Calculated properties

Crystal & Space group & Case & Functional & Result & experiment \\
\hline
BaLaS2F & P4/nmm & -0.5% biaxial strain in the (100) plane & HSE06 & lattice constant c 14.62 Å; density 4.601 g/cm³; mean distance to the nearest neighbour 2.685 Å; shortest distance from La to its first shell of neighbours 2.587 Å; longest distance from La to its first shell of neighbours 2.587 Å; strain normal to the (100) plane 0.347 % & - \\
CuAu-ordered CuInS2 & P-4m2 & +1% biaxial strain in the (100) plane & r²SCAN & lattice constant c 5.543 Å; density 4.688 g/cm³; mean distance to the nearest neighbour 2.366 Å; shortest distance from S to its first shell of neighbours 2.321 Å; longest distance from S to its first shell of neighbours 2.500 Å; strain normal to the (100) plane -0.786 % & unstrained CuInS2 (chalcopyrite, I-42d): density = 4.75 g/cm³; unstrained CuInS2 (P-4m2): a = 3.932, c = 5.498 Å (single crystal, single-crystal X-ray diffraction) \\
K2NiF4-type calcium orthosilicate & - & under biaxial strain of +3% in the (100) plane & HSE06 & lattice constant c 12.00 Å; density 3.704 g/cm³; mean distance to the nearest neighbour 1.980 Å; shortest distance from O to its first shell of neighbours 1.751 Å; longest distance from O to its first shell of neighbours 1.838 Å; strain normal to the (100) plane -1.894 % & unstrained Ca2SiO4 (I4/mmm): a = 3.564, c = 11.66 Å (powder); unstrained Ca2SiO4 (larnite (β), P21/c): density = 3.28 g/cm³ (measured specific gravity) \\
trirutile zinc tantalate & - & under biaxial strain of +0.5% in the (100) plane & r²SCAN & lattice constant c 9.255 Å; density 8.346 g/cm³; mean distance to the nearest neighbour 1.999 Å; shortest distance from O to its first shell of neighbours 1.982 Å; longest distance from O to its first shell of neighbours 2.138 Å; strain normal to the (100) plane -0.613 % & - \\
SiGe4 & R-3m & -1% biaxial strain in the (11-20) plane & HSE06 & lattice constant c 48.23 Å; density 4.826 g/cm³; mean distance to the nearest neighbour 2.411 Å; shortest distance from Si to its first shell of neighbours 2.390 Å; longest distance from Si to its first shell of neighbours 2.404 Å & - \\